[measured] Lu2Ni3Si5 (Ibam, 40 atoms per cell, powder, X-ray diffraction): cell volume V = 583.1 Å³
[measured] LaAlO3 (rhombohedral perovskite, R-3c, hexagonal axes, Z = 6, 298 K): cell volume V = 326.2 Å³
[measured] USnNi4 (MgCu4Sn type, F-43m, Z = 4): cell volume V = 340.7 Å³
[measured] Ag2BaSiS4 (tetragonal, I-42m, 16 atoms per cell): cell volume V = 364.4 Å³
[measured] KNdS2 (NaFeO2 type, R-3m, hexagonal axes, 12 atoms per cell): cell volume V = 327.2 Å³
[measured] DyBi2BrO4 (P4/mmm, 8 atoms per cell, powder X-ray diffraction): cell volume V = 137.4 Å³
[measured] Fe2SiO4 (spinel, Fd-3m, 56 atoms per cell): cell volume V = 558.5 Å³
[measured] Cu2Se (berzelianite, cubic, Fm-3m, 12 atoms per cell): cell volume V = 188.2 Å³
[measured] C8H11BO4 (P-1, 48 atoms per cell, 105 K, diffraction): cell volume V = 436.5 Å³
[measured] EuScCuS3 (Cmcm, 24 atoms per cell, powder X-ray diffraction): cell volume V = 476 Å³
[measured] CaAg2Ge2 (I4/mmm, Z = 2, diffraction): cell volume V = 204.9 Å³
[measured] Co3S4 (linnaeite, Fd-3m, 56 atoms per cell): cell volume V = 838.6 Å³